BaIn2 (Imma) by r²SCAN → phonon energy below which half of the resistivity at 77 K lies 9.0 meV
magnesium orthotellurate (R3, no. 146), Cl_O center, Wyckoff site 9b, x = 0.05, y = 0.37, z = 0.28, growth conditions minimizing the defect formation energy by r2SCAN with HSE06 band edges → formation energy with Fermi level at valence band top (charge +1) -0.28 eV, formation energy with Fermi level at valence band top (charge 0) 3.75 eV, formation energy with Fermi level at valence band top (charge -1) 7.99 eV
alpha-lanthanum sulfide, Mg_La center, 4c site (0.26, 0.25, 0.96) by HSE06 → transition level above valence band (+1/-1) 0.87 eV, transition level below conduction band (+1/-1) 0.86 eV
iron dinitride (Pnnm, no. 58) by r²SCAN → highest phonon frequency 1109 cm-1, mean phonon frequency 502 cm-1, Debye temperature of the mean phonon frequency 963 K, widest phonon gap 311 cm-1, zero point energy 93.3 meV/atom, isochoric specific heat at 298 K 0.568 J/(g K)
NaTmS2 (R-3m, no. 166), 600 K by r²SCAN → median speed (heat carriers along the best direction) 1.7 km/s, median lifetime (heat carriers along the best direction) 4.0 ps
FeRh4In3 (P4/mmm, no. 123) by r²SCAN → largest spin moment within a sphere 3.47 μB
Ca3MgCu2 (P4/mmm, no. 123), (100)-plane biaxial strain: -1% by LDA → volume 22.7 Å³ per atom
LaPd2Al8 (C2/m) by r²SCAN → volume 17.9 Å³ per atom
La3CoGaS7 (P63), (10-10) surface, ending in half a plane of Co over S, S, LaS, LaS, GaS, La, S, S, S, S, La, GaS, LaS, LaS, S, S and 2 Co by r²SCAN → outer atoms move out from slab middle (Co) -0.80 Å
Rb2Hg3Sn2S8 (P21/c, no. 14) by r2SCAN+rVV10 → bulk modulus 20 GPa
NpFe2Si2 (I4/mmm, no. 139) by r²SCAN → magnetic moment 0.00 μB per atom
BaZnSn (P63/mmc) by r²SCAN (remark: metallic, and in good metals electrons carry most of the heat) → electronic thermal conductivity by Wiedemann Franz at 300 K 9.7 W/(m K), bulk over shear modulus 1.36, longitudinal sound speed 3.74 km/s, transverse sound speed 2.28 km/s, mean sound speed 2.52 km/s, Debye temperature 237 K, minimum lattice thermal conductivity 0.46 W/(m K)
Sc6Ag3Zn (P21/m, no. 11) by r²SCAN → volume 20.5 Å³ per atom
InSnSb (P63mc), +2.4% uniaxial strain along [0001] by mBEEF → density of states within about 0.2 eV of the Fermi level 0.431 states/eV per atom
R-3m YOF(0001) on Pnma GeS(100) by r2SCAN+rVV10 with HSE06 band edges → valence offset (film less substrate) -2.44 eV, conduction offset (film less substrate) 2.53 eV
zinc-blende gallium phosphide (F-43m, no. 216) by PBE+D3 → isotropic shear modulus 52.9 GPa, isotropic Young's modulus 131 GPa, isotropic Poisson's ratio 0.239, elastic constant C11 132 GPa, elastic constant C12 59.3 GPa, elastic constant C13 59.3 GPa; vs lab value: shear modulus = 55.3 GPa (isotropic average of measured elastic constants), Young's modulus = 142 GPa, Poisson's ratio = 0.31 (single crystal), C11 = 141.2 GPa (single crystal, 300 K), C12 = 62.5 GPa (cubic, single crystal)
ordered Sn0.25Ge0.75 (R3m, no. 160), P_Ge center (next to 4 Ge), 16.7% P-doped by r²SCAN → density of states within about 0.4 eV of the Fermi level 0.164 states/eV per atom
SrLa2Ta2N6 (I4/mmm, no. 139), electrons as charge carriers by r2SCAN with spin–orbit coupling (remark: The undoped crystal's own electrons and holes change the coefficient by 10 μV/K or more up to 10¹⁹ per cm³ at 600 K and up to 10²⁰ at 900 K, and the second set's often at heavier doping and lower temperature too. Those values hang on the gap, and on giving electrons and holes the same relaxation time. r2SCAN usually makes a gap too narrow. HSE06 gives these bands a gap of 0.84 eV) → highest power factor over relaxation time (300 K) 14 ×10¹⁰ W/(m K² s), highest power factor over relaxation time (600 K) 31 ×10¹⁰ W/(m K² s), highest power factor over relaxation time (900 K) 45 ×10¹⁰ W/(m K² s)
Mg3Co2 (P4132, no. 213) by revTPSS → volume 15.2 Å³ per atom
Rb2ScIO6 (R-3m, no. 166) by HSE06 → calculated band gap 3.70 eV
amorphous Al0.4Si0.3Mg0.23P0.07O1.605 by r2SCAN+rVV10 (remark: a learned potential made the glass) → electronic dielectric constant 2.58, static dielectric constant 7.10
LaIrZn2Al (Imm2) by r²SCAN → nearest neighbours (Ir–Al) 2.49 Å, nearest neighbours (Ir–Zn) 2.54 Å, nearest neighbours (Zn–Zn) 2.57 Å, nearest neighbours (La–Ir) 3.20 Å
C16H13NO5 (P-1, no. 2) by r2SCAN+rVV10 → volume 9.2 Å³ per atom
Rb2Tl2Te2Se (C2/m, no. 12) by r2SCAN+rVV10 → reflectance (450 nm) 24 %, reflectance (550 nm) 35 %, reflectance (633 nm) 50 %, reflectance (650 nm) 51 %
Ti3Se4 (P63/m, no. 176), N_Se center (6-fold site), substitution level 1/16 by r²SCAN → substitution energy 0.74 eV
Nb2GaC MAX phase (P63/mmc) by BEEF-vdW → volume 14.6 Å³ per atom
Y2RuF2(101) surface (I4/mmm, no. 139), film 13.5 angstroms in thickness by PBEsol+DMFT → calculated band gap 0.00 eV
Ba2InGe3 (Cm, no. 8) by r²SCAN → field gradient Vzz (In) 0.67 ×10²¹ V/m², field gradient's asymmetry (In) 0.17, quadrupole coupling size (In) 12.5 MHz, highest NQR line (In) 2.08 MHz
amorphous Ge31As22S26Se21 by r2SCAN+rVV10 (remark: a learned potential made the glass) → electronic dielectric constant 8.54, static dielectric constant 12.8
wolframite-type NiMoO4 (P2/c), +1.6% uniaxial strain along [010] by HSE06 → calculated band gap 3.16 eV; vs lab value: unstrained NiMoO4 (P2/c): band gap = 1.7 eV (polycrystal, 295 K, optical reflectance edge)
MgIn2SnAs4 (I-42m), +0.5% biaxial strain in the (001) plane by PBEsol → energy relative to the unstrained cell 0.285 meV/atom, mean in-plane stress, positive in tension 0.326 GPa
Zr3Co2PtAl3 (P-62m, no. 189) by HSE03 → density of states within about 0.2 eV of the Fermi level 0.445 states/eV per atom